* GeBiSbTe4, Sn_{Bi} defect in a sheet, 1 in 4: DFT (r2SCAN) lattice parameter a 4.291 Å, lattice constant b 7.461 Å, thickness excluding van der Waals radii 10.94 Å, average bond length at the dopant site (6 nearest neighbors) 3.100 Å, ΔA_atom/A_atom -0.498 %
* SrS2 in I4/mcm, at 1.5 GPa: DFT (r2SCAN) lattice parameter a 6.079 Å, unit-cell edge length c 7.601 Å, mass per unit volume 3.588 g/cm3, mean distance to the closest neighbouring atom 2.422 Å, minimum first-shell coordination distance d_min of Sr 3.073 Å, first-shell Sr bond distance (max.) 3.073 Å; vs measured: SrS2 (I4/mcm) at ambient pressure: a = 6.095, c = 7.616 Å (cell quoted from ICSD entry 642)
* FeAl2O4 in Fd-3m: revPBE+D3 (remark: D3 may have made this false) lattice parameter a 8.149 Å; vs measured: a = 8.15 Å (hercynite, spinel, 298 K, X-ray diffraction)
* Ni2MnGa in Fm-3m: B3LYP lattice parameter a 5.908 Å; vs measured: a = 5.83 Å (L2_1 Heusler)
* AgMnSe2 in R3m: DFT (PBEsol) (remark: not the ground state) lattice parameter a 3.678 Å, unit-cell edge length c 20.86 Å, mass per unit volume 6.536 g/cm3, mean distance to the closest neighbouring atom 2.516 Å, minimum distance between any two atoms 2.498 Å
* CdI2-type CoBr2: r2SCAN+D4 lattice parameter a 3.729 Å, unit-cell edge length c 6.138 Å; vs measured: a = 3.728 Å (CdI2 type)
* La8PtAu2 in C2/m: DFT (r2SCAN) lattice parameter a 19.35 Å, lattice constant b 5.261 Å, unit-cell edge length c 7.055 Å, mass per unit volume 8.317 g/cm3, mean distance to the closest neighbouring atom 3.053 Å, angle β between the conventional lattice vectors a and c 109.0 degrees
* Sr2Rh4InAs3 in P-4m2: DFT (r2SCAN) lattice parameter a 4.265 Å, unit-cell edge length c 10.60 Å
* WTiCrC3 in P3m1: DFT (PBEsol) lattice parameter a 2.860 Å, unit-cell edge length c 8.141 Å, mass per unit volume 9.204 g/cm3, mean distance to the closest neighbouring atom 2.102 Å
* ordered In0.875Ga0.125Se0.5S0.5 in P3m1, +3% biaxial strain in the (0001) plane: r2SCAN+D3(BJ) lattice parameter a 4.024 Å, unit-cell edge length c 32.38 Å, mass per unit volume 4.818 g/cm3, mean distance to the closest neighbouring atom 2.590 Å, minimum first-shell coordination distance d_min of Ga 2.475 Å, first-shell Ga bond distance (max.) 2.622 Å
* monoclinic FeNbO4 in P2/c, +2% biaxial strain in the (001) plane: DFT (r2SCAN) lattice parameter a 4.753 Å, lattice constant b 5.742 Å, unit-cell edge length c 4.896 Å, mass per unit volume 5.288 g/cm3, mean distance to the closest neighbouring atom 1.927 Å, minimum first-shell coordination distance d_min of Nb 1.888 Å; vs measured: FeNbO4 (monoclinic, ordered wolframite type, P2/c): a = 4.65, b = 5.616, c = 4.996 Å (powder, 300 K, XRD Rietveld refinement, on the paper's own axes)
* fergusonite LuNbO4 in C2/c, -1% uniaxial strain along [010]: hybrid DFT (HSE06) lattice parameter a 6.999 Å, lattice constant b 10.75 Å, unit-cell edge length c 5.051 Å, mass per unit volume 7.776 g/cm3, mean distance to the closest neighbouring atom 1.938 Å, minimum first-shell coordination distance d_min of O 1.842 Å; vs measured: LuNbO4 (C2/c): a = 6.981, b = 10.827, c = 5.041 Å (single crystal, single-crystal X-ray diffraction, on the paper's own axes)
* Na2ZnSnSe4 in I-42m, I-42m order with 100% unlike pairs: hybrid DFT (HSE06) lattice parameter a 7.706 Å, unit-cell edge length c 6.596 Å, mass per unit volume 4.629 g/cm3, mean distance to the closest neighbouring atom 2.710 Å
* ZrI3 in Pmmn: vdW-DF3-opt2 lattice parameter a 6.478 Å, lattice constant b 12.524 Å, unit-cell edge length c 7.232 Å; vs measured: a = 6.679, b = 12.594, c = 7.292 Å (293 K, diffraction, on the paper's own axes)
* Sn3PtS7Te in R3m: DFT (r2SCAN) lattice parameter a 7.582 Å, unit-cell edge length c 17.68 Å, mass per unit volume 5.112 g/cm3, mean distance to the closest neighbouring atom 2.505 Å
* ordered Mg0.25Cd0.75S in P3m1, Au_{Cd} defect (site 1 of 3), 1 in 12: DFT (r2SCAN) lattice parameter a 4.106 Å, unit-cell edge length c 13.46 Å, average bond length at the dopant site (4 nearest neighbors) 2.484 Å, ΔV/V (per-atom volumes) -0.755 %